First-principles data

Experimentally, Ho2Mo2C3 (C2/m) has a volume of 14.50 Å³/atom (diffraction).
Q: What does r²SCAN give for Ho2Mo2C3 in C2/m?
A: The volume is 15 Å³/atom.

Experimentally, NaBr (Fm-3m) has a volume of 26.65 Å³/atom (305 K, diffraction).
Q: What does LDA give for rock-salt NaBr?
A: The volume is 24 Å³/atom.

Task: estimate the HSE06 result for trigonal sodium silver platinum chloride (NaAgPtCl6) in P312, no. 149.
Answer: volume 26 Å³/atom

Task: estimate the r2SCAN+rVV10 result for rhombohedral BeInAsTe in R3m, no. 160.
Answer: volume 25 Å³/atom

Q: What does r²SCAN give for chalcopyrite GaAlP2?
A: The volume is 20 Å³/atom.

Task: estimate the r²SCAN result for cubic scandium titanium nitride (ScTi3N4) in Pm-3m, no. 221.
Answer: volume 10 Å³/atom

Task: estimate the r2SCAN+rVV10 result for Sc2TeO6 in P321.
Answer: volume 12 Å³/atom

Task: estimate the r²SCAN result for Ni2InRhO6 in R3.
Answer: volume 10 Å³/atom